Simulation summary

| Compound | Symmetry | Case | Functional | Remark | Result | lab value |
|---|---|---|---|---|---|---|
| Cu$_{9}$Al$_{2}$Ge | P4/mmm, No. 123 | - | DFT (r2SCAN) | - | reflectance at a wavelength of 450 nm 49 %; reflectance at a wavelength of 550 nm 59 %; reflectance at a wavelength of 633 nm 78 %; reflectance at a wavelength of 650 nm 79 % | - |
| Pb$_{2}$As$_{3}$O$_{6}$Br | P2$_{1}$/m, No. 11 | conduction electrons | r2SCAN + SOC | - | thermopower S with 1e+18 carriers/cm³ at 900 K -724 uV/K; thermopower S with 1e+19 carriers/cm³ at 900 K -526 uV/K; thermopower S with 1e+20 carriers/cm³ at 900 K -328 uV/K; thermopower S with 1e+21 carriers/cm³ at 900 K -138 uV/K | - |
| MnFe2 | Immm | - | DFT (r2SCAN) | - | Mn 3d contribution to N(E$_{F}$) in states per eV per Mn atom 0.51; Fe 3d contribution to N(E$_{F}$) in states per eV per Fe atom 0.58 | - |
| La$_{2}$Ni$_{4}$Ge$_{3}$P | P$\bar{4}$m2, No. 115 | - | DFT (r2SCAN) | - | heat of formation -0.77 eV per atom | - |
| BaMg$_{2}$Bi$_{2}$ | I4/mmm, No. 139 | - | PET-MAD-S 1.6 (machine-learned potential) | - | lowest optical-branch frequency at the BZ center (negative for an imaginary mode) 51.64 cm^-1; average lattice thermal conductivity at 300 K 1.687 W/mK; basal-plane (⊥ c) lattice thermal conductivity at T = 300 K 2.007 W/mK; lattice thermal conductivity in the c direction at 300 K 1.047 W/mK; average κ$_{L}$ at 300 K (isotopically pure) 1.774 W/mK | - |
| In0.6875Al0.3125P0.75Sb0.25/In0.875Al0.125As on In0.75Al0.25As(001) | - | - | HSE06 + SOC | - | electron barrier from In$_{0.6875}$Al$_{0.3125}$P$_{0.75}$Sb$_{0.25}$ into In$_{0.875}$Al$_{0.125}$As -0.619 eV; hole barrier from In$_{0.6875}$Al$_{0.3125}$P$_{0.75}$Sb$_{0.25}$ into In$_{0.875}$Al$_{0.125}$As -0.003 eV; calculated bandgap of In$_{0.6875}$Al$_{0.3125}$P$_{0.75}$Sb$_{0.25}$ 1.203 eV; calculated bandgap of In$_{0.875}$Al$_{0.125}$As 0.581 eV | - |
| Ca4Ag3Sn | R-3m | - | DFT (r2SCAN) | - | ⟨q$_{Bader}$⟩(Ca) 1.34 e; ⟨q$_{Bader}$⟩(Ag) -1.20 e; ⟨q$_{Bader}$⟩(Sn) -1.78 e | - |
| zinc-blende MgSe | F-43m | - | evGW0 from r2SCAN | - | lowest direct quasiparticle bandgap at the evGW₀ level 4.82 eV | band gap = 4.05 eV (zinc blende, 300 K) |
| rock-salt BaSe | Fm-3m | - | DFT (LDA) | - | G$_{iso}$ 24.3 GPa; isotropic Young's modulus 61.6 GPa; isotropic Poisson's ratio 0.268; C$_{11}$ 104 GPa; C$_{12}$ 14.2 GPa; C$_{13}$ 14.2 GPa | - |
| NaGaAs | C2/m, No. 12 | at 3 GPa | DFT (r2SCAN) | - | lowest optical-branch frequency at the BZ center (negative for an imaginary mode) 85.05 cm^-1 | - |
| InSiP$_{3}$ | Pnma, No. 62 | at 600 K | DFT (r2SCAN) | - | wavenumber below which vibrational modes carry 50% of the heat current 62 cm^-1; wavenumber below which vibrational modes carry 90% of the heat current 212 cm^-1 | - |
| C12H18Al2Cl6S2 | C2/c | H vacancy, site 8f at 0.05 0.51 0.22, in equilibrium with the phases into which the crystal would decompose | r2SCAN+rVV10 with HSE06 band edges | - | formation energy at the VBM for charge state +1 2.22 eV; formation energy at the VBM for charge state 0 2.32 eV; formation energy at the VBM for charge state -1 6.68 eV | - |
| CuGaAlF$_{7}$ | P$\bar{1}$, No. 2 | - | the Bethe-Salpeter equation (on r2SCAN's bands) | - | S$_{1}$ exciton binding energy (BSE) 2.079 eV; first bright exciton energy above S$_{1}$ 1298 meV; splitting between the lowest singlet and the first non-dark singlet 1298 meV; total oscillator strength of the lowest bright exciton 0.17 per nm³; oscillator strength of the first bright exciton along its strongest polarization direction 0.5 per nm³; singlet–triplet energy gap ΔE$_{ST}$ 719.5 meV | - |
| CrGa$_{4}$ | Im$\bar{3}$m, No. 229 | conduction electrons | r2SCAN + SOC | The undoped crystal's own electrons and holes change the coefficient by 10 μV/K or more up to 10²⁰ per cm³ at 300 K, up to 10²⁰ at 600 K and up to 10²⁰ at 900 K, and the second set's often at heavier doping and lower temperature too. Those values, of which some even have their sign reversed, hang on the overlap, and on giving electrons and holes the same relaxation time. HSE06 gives these bands no gap | thermopower S with 1e+18 carriers/cm³ at 900 K 23 uV/K; thermopower S with 1e+19 carriers/cm³ at 900 K 22 uV/K; thermopower S with 1e+20 carriers/cm³ at 900 K 11 uV/K; thermopower S with 1e+21 carriers/cm³ at 900 K -49 uV/K | - |
| Al$_{5}$Sb$_{3}$Te$_{3}$ | Pmm2, No. 25 | - | r2SCAN + SOC | The undoped crystal's own electrons and holes change the coefficient by 10 μV/K or more up to 10¹⁸ per cm³ at 900 K, and the second set's often at heavier doping and lower temperature too. Those values hang on the gap, and on giving electrons and holes the same relaxation time. r2SCAN usually makes a gap too narrow. HSE06 gives these bands a gap of 1.43 eV | carrier concentration n = p in the undoped material at 600 K 1.2e+15 cm⁻³; carrier concentration n = p in the undoped material at 900 K 1e+17 cm⁻³ | - |
| Cd$_{2}$Hg$_{2}$SSe$_{3}$ | Pm, No. 6 | - | r2SCAN+rVV10 | - | volume per atom 28.0 Å³/atom | - |
| Cr(OH)F | P2$_{1}$2$_{1}$2$_{1}$, No. 19 | - | r2SCAN+U | - | magnitude of the O quadrupole coupling constant 4.91 MHz; highest NQR transition frequency for O 1.45 MHz; H-site V$_{zz}$ 3.36 ×10²¹ V/m²; electric field gradient asymmetry η at the hydrogen nucleus 0.04; magnitude of the H quadrupole coupling constant 0.232 MHz; highest NQR transition frequency for H 0.177 MHz | - |
| anatase titanium dioxide | I4$_{1}$/amd, No. 141 | - | DFT (PBEsol) | - | volume per atom 11.3 Å³/atom | volume = 11.17 Å³/atom (diffraction) |
| SrPb$_{2}$O$_{2}$I$_{2}$ | C2/m, No. 12 | - | r2SCAN+rVV10 | - | lowest optical-branch frequency at the BZ center (negative for an imaginary mode) 40.52 cm^-1 | - |
| Cu$_{2}$HgSiTe$_{2}$Se$_{2}$ | C2, No. 5 | - | hybrid DFT (HSE06) | - | total magnetic moment per atom 0.00 μB/atom | - |
| LaPtGe | Imm2, No. 44 | - | DFT (r2SCAN) | - | Fermi-level density of states 0.37 per eV per atom | - |
| RbBi(SeO4)2 | P-3 | - | r2SCAN + SOC | - | r²SCAN bandgap including SOC 3.40 eV | - |
| Li$_{2}$Sr$_{3}$In | P$\bar{3}$m1, No. 164 | - | DFT (r2SCAN) | - | ħω_p (intraband, unscreened) 2.10 eV; lowest bare plasma energy over all polarisations 2.03 eV; lowest-energy plasmon 9.05 eV; localised surface plasmon Q factor (−ε$_{1}$/ε$_{2}$) for 633 nm light 0.18; solar-weighted absorptance of an optically thick sample 41 %; T$_{vis}$ of a 10 nm film 42 % | - |
| CaFeF5 | P21/c | - | r2SCAN+U | - | heat of formation -3.32 eV per atom | - |
| Fe$_{2}$CoNi(11$\bar{2}$0) | R3m, No. 160 | 7.4 Å film | r2SCAN+rVV10 | - | maximum local spin moment 3.206 μ_B | - |
| NdTeCl | P4/nmm, No. 129 | - | r2SCAN and r2SCAN+rVV10 | - | highest LO frequency of the IR-active modes 249 cm^-1 | - |
| Cd$_{3}$Be$_{2}$Se$_{5}$ | Imm2, No. 44 | - | DFT (PBEsol) | - | θ$_{D}$ from elastic constants 248.0 K | - |
| TcH$_{2}$Br$_{6}$ | C2/c, No. 15 | - | r2SCAN+rVV10 | - | formation energy relative to the convex hull 15 meV/atom; atomization energy per atom 2.66 eV per atom; theoretical density 4.11 g/cc | - |
| Hf2BTe | P63/mmc | - | DFT (r2SCAN) | - | theoretical density 11.03 g/cc; atomization energy per atom 6.19 eV per atom; DOS(E$_{F}$) 0.471 per eV per atom | - |
| Sn$_{0.09}$Sb$_{0.23}$Te$_{0.68}$ glass | - | - | r2SCAN+rVV10 | a learned potential made the glass | density (d) 5.913 g/cc; tensile modulus 20.940 GPa; average coordination number Z 2.712; average bond distance 2.923 Å; energy of formation from the elements -0.005 eV per atom | - |
| Ni$_{8}$As$_{2}$P | C2/m, No. 12 | - | DFT (r2SCAN) | - | As-site V$_{zz}$ 2.09 ×10²¹ V/m²; electric field gradient asymmetry η at the arsenic nucleus 0.86; magnitude of the As quadrupole coupling constant 15.7 MHz; highest NQR transition frequency for As 8.76 MHz; P-site V$_{zz}$ 2.62 ×10²¹ V/m²; electric field gradient asymmetry η at the phosphorus nucleus 0.77 | - |
| Gd2S3-type scandia | - | holes | HSE06 + SOC | - | thermopower S with 1e+18 carriers/cm³ at 600 K 743 uV/K; thermopower S with 1e+19 carriers/cm³ at 600 K 545 uV/K; thermopower S with 1e+20 carriers/cm³ at 600 K 347 uV/K; thermopower S with 1e+21 carriers/cm³ at 600 K 151 uV/K | - |